Reported measurements

composition	unit cell volume (measured)
Bi (A7 (arsenic type), R-3m, R-3m, hexagonal axes, 6 atoms per cell)	211.3 Å³, or 35.22 Å³ per atom
HfW2 (Fd-3m, 24 atoms per cell, diffraction)	438.8 Å³, or 18.28 Å³ per atom
Sr2MnO4 (β, K2NiF4 type, I4/mmm, 14 atoms per cell)	179.2 Å³, or 12.80 Å³ per atom
BaMoO4 (tetragonal, I41/a, 24 atoms per cell)	396.7 Å³, or 16.53 Å³ per atom
YbAg (Pnma, Z = 4, diffraction)	213.8 Å³, or 26.72 Å³ per atom
BN (hexagonal, P63/mmc, 4 atoms per cell)	36.26 Å³, or 9.07 Å³ per atom
C11H9Cl2O2 (C2/m, 96 atoms per cell, 100 K, diffraction)	1027 Å³, or 10.70 Å³ per atom
CsGaSe3 (P21/c, 20 atoms per cell, diffraction)	646.9 Å³, or 32.34 Å³ per atom
MgO (Fm-3m, 8 atoms per cell, diffraction)	74.67 Å³, or 9.33 Å³ per atom
CdIn2O4 (alloy, Fd-3m, Z = 8, combined neutron and X-ray Rietveld refinement)	769.7 Å³, or 13.74 Å³ per atom
SbH6N2F5 (Pnma, Z = 4, 293 K, diffraction)	512.2 Å³, or 9.15 Å³ per atom
ScC4NO10 (P6222, Z = 3, 293 K, diffraction)	790.8 Å³, or 16.48 Å³ per atom
PuBe13 (NaZn13 type, Fm-3c, Z = 8)	1078 Å³, or 9.63 Å³ per atom
CuInSe2 (chalcopyrite, I-42d, 16 atoms per cell, 300 K)	387.5 Å³, or 24.22 Å³ per atom
MgO (Fm-3m, Z = 4, diffraction)	73.98 Å³, or 9.25 Å³ per atom
TeH6C2SCl4 (P21/c, 56 atoms per cell, 120 K, diffraction)	920.8 Å³, or 16.44 Å³ per atom